Calculated properties

| compound | space group | case | method | remark | result | experiment |
|---|---|---|---|---|---|---|
| Li₂MgZnCl₆ | R3, rhombohedral | - | r²SCAN | - | electron mass m* in the basal (ab) plane 0.68 m_0; electron effective mass m_e* along the c direction 0.57 m_0 | - |
| Fr2MnCl4 | I4/mmm | - | OFR2 | - | largest on-site spin moment 4.454 Bohr magnetons | - |
| Sr3Pd2Al9 | Immm | - | r²SCAN | - | interband ε_2 at 3 eV 12; interband ε_2 at 5 eV 5.4 | - |
| SrCuAu₂ | R-3m, rhombohedral | - | r²SCAN | - | abs. cross section per particle volume (small sphere in water, 400–700 nm) 25 μm²/μm³; abs. cross section per particle volume (small sphere in water, 700–1350 nm) 4.1 μm²/μm³ | - |
| Ba₄Fe₂WMoO₁₂ | C2, monoclinic | - | r2SCAN+U | - | convex hull distance ΔE_hull 0.0 meV/atom; crystal density 6.94 g/cm³ | - |
| CaAl2O4 | P21/c | interstitial Al, in the growth that favours it most | r2SCAN with HSE06 band edges | further charges may be stable | energy of defect formation with the Fermi level at the gap centre -1.02 eV | - |
| GeSbTe₃ | R-3, rhombohedral | p-type carriers | r2SCAN + spin-orbit coupling | The undoped crystal's own electrons and holes change the coefficient by 10 μV/K or more up to 10¹⁸ per cm³ at 300 K, up to 10¹⁹ at 600 K and up to 10²⁰ at 900 K, and the second set's often at heavier doping and lower temperature too. Those values, of which some even have their sign reversed, hang on the gap, and on giving electrons and holes the same relaxation time. r2SCAN usually makes a gap too narrow. HSE06 gives these bands a gap of 0.34 eV | peak relaxation-time-normalized power factor at room temperature 12 ×10¹⁰ W/(m K² s); peak relaxation-time-normalized power factor at 600 K 27 ×10¹⁰ W/(m K² s); peak relaxation-time-normalized power factor at 900 K 42 ×10¹⁰ W/(m K² s) | - |
| La₂GaSn₂ | C2/m, monoclinic | - | r²SCAN | - | mean interband ε″ (800–2500 nm) 26 | - |
| sapphire (alumina) | - | complex formed by a nitrogen dopant on an oxygen site and a germanium dopant on an aluminum site | HSE | some electrons of Ge_Al(-3) may be the host's own | pairing energy (E_F at the CBM, positive if bound) -0.90 eV | - |
| AgAuP₃ | C2/m, monoclinic | - | r2SCAN + spin-orbit coupling | The undoped crystal's own electrons and holes change the coefficient by 10 μV/K or more up to 10¹⁸ per cm³ at 300 K, up to 10¹⁹ at 600 K and up to 10²⁰ at 900 K, and the second set's often at heavier doping and lower temperature too. Those values, of which some even have their sign reversed, hang on the gap, and on giving electrons and holes the same relaxation time. r2SCAN usually makes a gap too narrow. HSE06 gives these bands a gap of 0.56 eV | thermopower S (undoped, best-conducting direction, 300 K) -285 μV/K; thermopower S (undoped, best-conducting direction, 600 K) -195 μV/K; thermopower S (undoped, best-conducting direction, 900 K) -170 μV/K; intrinsic S at room temperature along the principal axis with the second-largest σ 11 μV/K; intrinsic S at T = 600 K along the principal axis with the second-largest σ 35 μV/K; intrinsic S at T = 900 K along the principal axis with the second-largest σ 43 μV/K | - |
| Sr5Te4Se | I4/mmm | - | r2SCAN + spin-orbit coupling | - | undoped conductivity σ divided by scattering time τ at 900 K 5.8e-05 ×10¹⁸ per Ω m s | - |
| BaZnCm₂O₅ | I4/mcm, tetragonal | - | r²SCAN | - | d_NN(Zn–O) 1.95 Å; nearest-neighbour distance d(Cm–O) 2.29 Å; d_NN(Ba–O) 2.89 Å | - |
| CuAl₃P₂Te₂ | P-4m2, tetragonal | - | r²SCAN | - | minimum optical phonon frequency ω_min at the Γ point (imaginary modes negative) 55.11 cm⁻¹ | - |
| YPt₄Zn₂Al | R-3m, rhombohedral | - | r²SCAN | - | abs. cross section per particle volume (small sphere in water, 400–700 nm) 22 μm²/μm³; abs. cross section per particle volume (small sphere in water, 700–1350 nm) 4.0 μm²/μm³ | - |
| Ga2Al3N5 | Imm2 | Ge substituting for Ga, 1 in 10 | HSE | - | computed maximum bandgap in the neighbourhood of the Fermi energy 4.231 eV; computed HOMO-LUMO gap 0.000 eV | Al0.6Ga0.4N (alloy, wurtzite, P63mc): band gap 4.72 eV (film, 295 K, optical transmission) |
| CaPd5Au2 | I4/mmm | - | r²SCAN | - | electric field gradient V_zz at Ca 0.32 ×10²¹ V/m²; (V_xx − V_yy)/V_zz at the Ca site 0.00; absolute value of the nuclear quadrupole coupling constant of calcium 0.311 MHz; highest ν_NQR(Ca) 0.067 MHz | - |
| Rh2Sn3S3 | R-3 | 119Sn Mössbauer spectrum | r²SCAN | - | mean IS (vs. CaSnO₃ or SnO₂) 2.18 mm/s | - |
| film of NdMg₂ (110) (Fd-3m) on ZnGa₂O₄ (110) (Fd-3m) | - | - | r2SCAN+rVV10 with HSE06 band edges | this method failed a lab check: a barrier's change between two metals on one substrate; 4f levels left out | n-type Schottky barrier 0.37 eV; p-type Schottky barrier 4.05 eV | - |
| Sr₂MgZrS₅ | Cmc2₁, orthorhombic | - | r²SCAN | - | highest electromechanical coupling k² in the thickness-shear mode 2.8 %; maximum effective transverse piezoelectric coefficient e_31,f 0.30 C m⁻²; energy-harvesting figure of merit FOM_max 0.58 GPa | - |
| Ca₄MgTe₅(11-20) surface | R-3m, rhombohedral | slab thickness = 8.8 Å | HSEsol | - | computed min. direct gap 2.480 eV | - |
| TiTa₂AgZnSn₂Ge | I4, tetragonal | - | r²SCAN | - | formation energy -0.16 eV atom⁻¹ | - |
| ordered PtS₀.₅Te₁.₅ | C2/m, monoclinic | - | LDA | - | average DOS within approximately ±0.4 eV of the Fermi level 0.293 states/eV per atom | - |
| Ca₅B₃O₉F | Cm, monoclinic | - | HSE | - | computed min. direct gap 6.053 eV | - |
| Nb2RhPt9 | P4/mmm | - | r²SCAN | - | electric field gradient V_zz at Nb -0.54 ×10²¹ V/m²; (V_xx − V_yy)/V_zz at the Nb site 0.02; absolute value of the nuclear quadrupole coupling constant of niobium 4.21 MHz; highest ν_NQR(Nb) 0.702 MHz; electric field gradient V_zz at Rh -1.36 ×10²¹ V/m²; (V_xx − V_yy)/V_zz at the Rh site 0.64 | - |
| TmAgSe2 | P212121 | Ag on Tm's site, in the growth that favours it most | r2SCAN with HSE06 band edges | further charges may be stable | energy of defect formation with the Fermi level at the gap centre -0.29 eV | - |
| Sr₃Mg₂Al₄(010) surface | C2/m, monoclinic | slab thickness = 9.6 Å | HSE | - | average DOS within approximately ±0.2 eV of the Fermi level 0.408 states/eV per atom | - |
| SrSi7As10 | P1 | - | r²SCAN | - | ε_∞ (r2SCAN) 11.52 | - |
| InGa4AlNSb5 | Cm | - | r²SCAN | - | average DOS within approximately ±0.4 eV of the Fermi level 0.131 states/eV per atom | - |
| Th₂Te₃O₁₁ | P2₁/c, monoclinic | - | HSE | - | computed E_g 4.23 eV | - |
| Ti3VTe8 | R-3m | - | r2SCAN+rVV10 | - | computed E_g (with SOC) 0.00 eV | - |
| Al₄P₂AsSb | I-4, tetragonal | - | LDA | - | reciprocal of the direction-averaged inverse hole effective mass 0.274 m_0 | - |
| SrCa₂Zn₃(101) surface | P4/mmm, tetragonal | slab thickness = 10.5 Å | HSE | doubtful: it includes the strain energy of another functional's geometry | surface energy per unit area 0.71 J/m^2 | - |